First-principles data

formula, symmetry, method, remark, result, experiment
Ba3SbO, #221, r2SCAN+rVV10, -, elastic constant (C11) 85.1 GPa; elastic constant (C12) 27.2 GPa; elastic constant (C44) 24.2 GPa, -
TlAl3(BO3)4, #155, r2SCAN, -, electron mass (in the ab plane) 0.52 m_e; electron mass (along c) 0.64 m_e, -
Na3LuCl6, #148, r2SCAN50, -, calculated widest gap near the Fermi level 9.796 eV; calculated gap between filled and empty levels 9.796 eV, -
SrV2O5, Pmmn, HSE06, without scattering by spins, lattice thermal conductivity along a at 300 K by the Boltzmann equation in HSE06 8.65 W/(m K); lattice thermal conductivity along b at 300 K by the Boltzmann equation in HSE06 6.47 W/(m K); lattice thermal conductivity along c at 300 K by the Boltzmann equation in HSE06 4.08 W/(m K); mean lattice thermal conductivity with one isotope of each element at 300 K by the Boltzmann equation in HSE06 6.43 W/(m K); lattice thermal conductivity in its best direction at 300 K by the Boltzmann equation in HSE06 8.65 W/(m K), -
szaibelyite (Mg2[B2O4(OH)](OH)), -, r2SCAN, -, volume 8.4 Å³ per atom, volume 8.50 Å³/atom (diffraction)
AgGa5Te8, #5, r2SCAN+rVV10 shifted to the HSE06 gap, -, refractive index at 589 nm (nearly perpendicular to the bc plane) 3.80; refractive index at 589 nm (at 8° from c) 3.82; refractive index at 589 nm (along b) 3.85, -
HoHg(100) (Pm-3m)/CdSe(11-20) (P6_3mc) interface, -, r2SCAN+rVV10, this method failed a lab check: work of separation, work of separation 2.19 J/m², -
Sc3PdGa3Ge2, #189, HSE12s+SOC, -, density of states within about 0.2 eV of the Fermi level 0.343 states/eV per atom, -